{"compound": "Sr2N", "space_group": "#164", "method": "phonons alone in r2SCAN, at 300 K", "mean free path of electrons at 300 K in r2SCAN [nm]": 49.7}
{"compound": "Heusler TmNi2Sn", "method": "r2SCAN, at 300 K with vibrations", "volume at 300 K with vibrations by r2SCAN [Å³ per atom]": 16.34}
{"compound": "WTiC", "space_group": "#65", "method": "PET-MAD-S 1.6 (machine-learned potential)", "volume [Å³ per atom]": 12.7}
{"compound": "Ga4GeS4", "space_group": "#205", "method": "r2SCAN+rVV10", "volume [Å³ per atom]": 20.8}
{"compound": "IrSe2Br", "space_group": "Pnma", "method": "r2SCAN+D4", "net moment [μB per atom]": 0.00}
{"compound": "TlSbF4", "space_group": "P21/m", "method": "HSE", "energy of formation [eV per atom]": -2.21}
{"compound": "KNa2Sb", "space_group": "#225", "system": "under an applied pressure of 6 GPa", "experimental value": "KNa2Sb (Fm-3m) at ambient pressure: band gap = 1.0 eV", "method": "GGA-PBEsol", "calculated band gap [eV]": 1.42}
{"compound": "wurtzite BP", "space_group": "P63mc", "system": "-1% biaxial strain in the (0001) plane", "experimental value": "unstrained BP (F-43m): band gap = 2.0 eV (300 K)", "method": "GFN1-xTB (tight binding)", "calculated band gap [eV]": 2.51}
{"compound": "TiTaGeSi3", "space_group": "C2", "method": "SevenNet-l3i5 (machine-learned potential)", "lowest optical phonon at the zone centre (negative if imaginary) [cm⁻¹]": 118.9}
{"compound": "RbFeCl3", "space_group": "#15", "method": "r2SCAN+U+rVV10", "calculated least direct gap [eV]": 2.95}
{"compound": "galena (PbS)", "experimental value": "band gap = 0.41 eV (bulk)", "method": "GGA-PBEsol", "calculated band gap [eV]": 0.20}
{"compound": "ScBiPo3", "space_group": "C2/m", "method": "r²SCAN", "density [g/cm³]": 8.07, "energy above competing phases [meV/atom]": 35, "cohesive energy [eV/atom]": 3.17}
{"compound": "BaZrSi3O9", "space_group": "#188", "method": "r²SCAN", "energy of formation [eV per atom]": -3.29}
{"compound": "AgAl", "space_group": "#59", "method": "GGA-PBEsol", "lattice constant a [Å]": 3.048, "lattice constant b [Å]": 3.880, "lattice constant c [Å]": 5.450, "density [g/cm³]": 6.950, "mean distance to the nearest neighbour [Å]": 2.690}
{"compound": "RbLiO", "space_group": "#129", "method": "r²SCAN", "density-of-states mass of the electrons [mₑ]": 0.42, "electron mass in the lightest direction [mₑ]": 0.42, "electron mass in the heaviest direction [mₑ]": 0.43, "electrons' distance to the next band at their edge [eV]": 2.74, "density-of-states mass of the holes [mₑ]": 7.09, "hole mass in the lightest direction [mₑ]": 2.68}
{"compound": "Si2CO6", "space_group": "C222", "method": "r2SCAN+rVV10", "mean electron mass [electron masses]": 0.53}
{"compound": "ordered In0.5Ga0.5S", "space_group": "#160", "system": "2D sheet, 4 ML", "method": "PET-OMat-S+D3(BJ) (machine-learned potential)", "cleavage energy [J/m²]": 0.32}
{"compound": "CaHf3O6F2", "space_group": "#13", "method": "r2SCAN+rVV10", "net moment [μB per atom]": 0.00}
{"compound": "WPtGe2", "space_group": "#225", "method": "PET-MAD-S 1.6 (machine-learned potential)", "longitudinal speed of sound in a polycrystal [km/s]": 4.570, "transverse speed of sound in a polycrystal [km/s]": 2.206, "elastic Debye temperature [K]": 299.1}
{"compound": "Lu(BrO3)(OH)2", "space_group": "#1", "method": "r2SCAN+rVV10", "density [g/cm³]": 5.41, "cohesive energy [eV/atom]": 4.15}
{"compound": "CsNbN2", "space_group": "#122", "method": "HSE", "calculated band gap [eV]": 2.67}
{"compound": "AgAuCl2", "space_group": "#49", "method": "r²SCAN", "density-of-states mass of the electrons [mₑ]": 0.75, "electron mass in the lightest direction [mₑ]": 0.42, "electron mass in the heaviest direction [mₑ]": 1.29, "electrons' distance to the next band at their edge [eV]": 1.08, "density-of-states mass of the holes [mₑ]": 0.63, "hole mass in the lightest direction [mₑ]": 0.26}
{"compound": "Hf2N2S", "space_group": "#164", "system": "under an applied pressure of 3 GPa", "method": "HSE06@PBE", "calculated smallest direct gap [eV]": 3.072}
{"compound": "NiAs-type PtSn", "space_group": "P63/mmc", "system": "at 2 GPa", "experimental value": "PtSn (P63/mmc) at ambient pressure: volume = 19.78 Å³/atom (diffraction)", "method": "LAK", "volume [Å³ per atom]": 20.8}
{"compound": "Be4Se3S", "space_group": "P-43m", "system": "-3% biaxial strain in the (111) plane", "method": "GGA-PBE", "lowest optical phonon at the zone centre (negative if imaginary) [cm⁻¹]": 141.0, "mean electronic relative permittivity": 5.922}
{"compound": "Ba3Pt", "space_group": "#194", "method": "r²SCAN", "density [g/cm³]": 4.90, "cohesive energy [eV/atom]": 3.46}
{"compound": "LiMnO2", "space_group": "Pnnm", "experimental value": "LiMnO2 (orthorhombic, Pmmn): density = 4.2 g/cm³", "method": "r2SCAN+U+rVV10", "density [g/cm³]": 4.35}
{"compound": "CaPd2Zn3", "space_group": "P6/mmm", "method": "GGA-PBEsol", "phonon-limited resistivity at 300 K along the best direction [μΩ cm]": 6.20, "ratio of the highest to the lowest resistivity by direction": 2.24, "resistivity at 300 K of a square wire 8 nm wide [μΩ cm]": 14.0}
{"compound": "TaVAl6", "space_group": "#65", "method": "GGA-PBE", "density of states within about 0.4 eV of the Fermi level [states/eV per atom]": 0.253, "shear modulus (Hill average) [GPa]": 100.2, "Young's modulus (Hill average) [GPa]": 237.6, "highest zone-centre vibration of the computed cell [cm⁻¹]": 396.5, "energy of mixing from VAl3 and TaAl3 in the I4/mmm structure [meV/atom]": 7.886, "Poisson's ratio (Hill average)": 0.186}
{"compound": "Bi4SnTe4", "space_group": "#164", "method": "optB86b-vdW", "energy of formation [eV per atom]": -0.19}
{"compound": "MnRuI6", "space_group": "#149", "method": "r2SCAN+U+rVV10", "largest atomic moment [μB]": 4.49, "magnetisation [T]": 0.13, "size of the spin polarisation at Fermi level [%]": 100, "lead of parallel spins over the best other order [meV per magnetic atom]": -61.9}
{"compound": "LaNiSbH2", "space_group": "#194", "method": "r²SCAN", "net moment [μB per atom]": 0.00}